First-principles data

| Compound | Symmetry | System | Method | Remark | Result | expt. |
|---|---|---|---|---|---|---|
| SrZrSe3 | Pnma | at 300 K | r²SCAN+rVV10 | - | lattice thermal conductivity along the a axis 1.2 W/m-K; phonon thermal conductivity along b 3.0 W/m-K; κL along c 1.0 W/m-K | - |
| Rb2Nb6VCl18 | R-3 | at 300 K | r²SCAN+U | - | lattice thermal conductivity along the a axis 1.2 W/m-K; phonon thermal conductivity along b 1.2 W/m-K; κL along c 1.3 W/m-K | - |
| Ca2MgAs2 | Cmc2_1 | temp. 300 K | r²SCAN+rVV10 | - | lattice thermal conductivity 3.2 W/m-K; phonon thermal conductivity of the isotopically pure crystal 3.2 W/m-K; lattice thermal conductivity at a grain size of 100 nm 2.3 W/m-K; lattice heat diffusivity 2.1 mm²/s; isochoric volumetric heat capacity 1.55 MJ/(m³ K); heat-capacity-weighted anharmonic linewidth (% of frequency) 1.4 | - |
| Sc2Se3 | Immm | temp. 300 K | r2SCAN meta-GGA | - | lattice thermal conductivity along the a axis 9.5 W/m-K; phonon thermal conductivity along b 7.8 W/m-K; κL along c 4.8 W/m-K | - |
| P2TeSe6 | R3 | at 300 K | r²SCAN+rVV10 | - | lattice thermal conductivity 1.0 W/m-K; phonon thermal conductivity of the isotopically pure crystal 1.0 W/m-K; lattice thermal conductivity at a grain size of 100 nm 0.81 W/m-K; lattice heat diffusivity 0.72 mm²/s; isochoric volumetric heat capacity 1.42 MJ/(m³ K); heat-capacity-weighted anharmonic linewidth (% of frequency) 2.1 | - |
| BaSi4O9 | P-6c2 | temp. 300 K | r2SCAN meta-GGA | - | lattice thermal conductivity 5.1 W/m-K; phonon thermal conductivity of the isotopically pure crystal 5.2 W/m-K; lattice thermal conductivity at a grain size of 100 nm 4.2 W/m-K; lattice heat diffusivity 2.4 mm²/s; isochoric volumetric heat capacity 2.10 MJ/(m³ K); heat-capacity-weighted anharmonic linewidth (% of frequency) 1.3 | - |
| Sr3Bi2 | R-3 | temp. 300 K | r²SCAN+rVV10 | metallic, and in good metals electrons carry most of the heat; the lattice part leaves out scattering by electrons, so may be too high | lattice thermal conductivity 0.96 W/m-K; phonon thermal conductivity of the isotopically pure crystal 0.96 W/m-K; lattice thermal conductivity at a grain size of 100 nm 0.70 W/m-K; lattice heat diffusivity 0.93 mm²/s; isochoric volumetric heat capacity 1.03 MJ/(m³ K); heat-capacity-weighted anharmonic linewidth (% of frequency) 1.8 | - |
| CaMnF6 | R-3 | temp. 300 K | r²SCAN+U | - | lattice thermal conductivity along the a axis 1.4 W/m-K; phonon thermal conductivity along b 1.4 W/m-K; κL along c 2.0 W/m-K | - |
| Ba2ZnBi2 | Ibam | temp. 300 K | r²SCAN+rVV10 | - | lattice thermal conductivity 1.3 W/m-K; phonon thermal conductivity of the isotopically pure crystal 1.3 W/m-K; lattice thermal conductivity at a grain size of 100 nm 0.99 W/m-K; lattice heat diffusivity 1.2 mm²/s; isochoric volumetric heat capacity 1.10 MJ/(m³ K); heat-capacity-weighted anharmonic linewidth (% of frequency) 1.9 | - |
| AgNiIrF6 | P-31c | temp. 600 K | r²SCAN+U | - | lattice thermal conductivity along the a axis 1.4 W/m-K; phonon thermal conductivity along b 1.4 W/m-K; κL along c 0.56 W/m-K | - |
| Ni5O8 | R-3m | temp. 300 K | r²SCAN+U | - | lattice thermal conductivity along the a axis 39 W/m-K; phonon thermal conductivity along b 39 W/m-K; κL along c 13 W/m-K | - |
| zircon-type YbPO4 | - | temp. 300 K | r2SCAN meta-GGA | - | lattice thermal conductivity 13 W/m-K; phonon thermal conductivity of the isotopically pure crystal 13 W/m-K; lattice thermal conductivity at a grain size of 100 nm 7.3 W/m-K; lattice heat diffusivity 5.3 mm²/s; isochoric volumetric heat capacity 2.39 MJ/(m³ K); heat-capacity-weighted anharmonic linewidth (% of frequency) 1.3 | thermal conductivity 11.71 W/(m K) (polycrystal, 98% dense, 293 K, from thermal diffusivity and specific heat) |
| InSnMoO6 | P42nm | at 300 K | r²SCAN+U | - | lattice thermal conductivity along the a axis 16 W/m-K; phonon thermal conductivity along b 16 W/m-K; κL along c 18 W/m-K | - |
| CdAl4As4Se | R3m | temp. 600 K | r2SCAN meta-GGA | - | lattice thermal conductivity along the a axis 9.3 W/m-K; phonon thermal conductivity along b 9.3 W/m-K; κL along c 2.5 W/m-K | - |
| CuZnW2O8 | P1 | temp. 600 K | r2SCAN meta-GGA | - | lattice thermal conductivity along the a axis 2.2 W/m-K; phonon thermal conductivity along b 3.2 W/m-K; κL along c 1.7 W/m-K | - |
| PbFCl-type ZrOS | - | temp. 600 K | r2SCAN meta-GGA | - | lattice thermal conductivity 8.1 W/m-K; phonon thermal conductivity of the isotopically pure crystal 8.2 W/m-K; lattice thermal conductivity at a grain size of 100 nm 6.6 W/m-K; lattice heat diffusivity 2.9 mm²/s; isochoric volumetric heat capacity 2.84 MJ/(m³ K); heat-capacity-weighted anharmonic linewidth (% of frequency) 2.1 | - |